DFT results

PBEsol+DMFT at 600 K with U = 8 eV and a fixed double counting, paramagnetic run on Cr2GaC (P6_3/mmc, hexagonal), u: 8.0, double counting: fixed, bands: pbesol, kelvin: 600 finished: paramagnetic DMFT band gap = 0.0 eV, ratio of the DMFT effective mass to the band mass = 2.00, DMFT-calculated electronic heat capacity coefficient per f.u. = 19.0 mJ/(mol K²), largest persistent on-site moment along one axis in the paramagnetic DMFT solution = 0.90 μB, largest instantaneous local magnetic moment along one axis from DMFT = 2.19 μB; vs expt.: Cr2GaC (Cr2AlC type, P63/mmc): band gap = 0 eV (a metal, no gap), Sommerfeld coefficient = 20.248 mJ/(mol K²) (specific heat)
r²SCAN+DMFT at 600 K with a fixed double counting, paramagnetic run on Ti4MnBi2 (I4/mcm, tetragonal), double counting: fixed, bands: r2scan, kelvin: 600 finished: paramagnetic DMFT band gap = 0.0 eV, ratio of the DMFT effective mass to the band mass = 1.33, DMFT-calculated electronic heat capacity coefficient per f.u. = 27.3 mJ/(mol K²); vs expt.: Ti4MnBi2 (I4/mcm): band gap = 0 eV (a metal, no gap), Sommerfeld coefficient = 56.98 mJ/(mol K²) (above the magnetic order at 1.9 K, from 10 to 18 K, from the heat capacity, on a single crystal)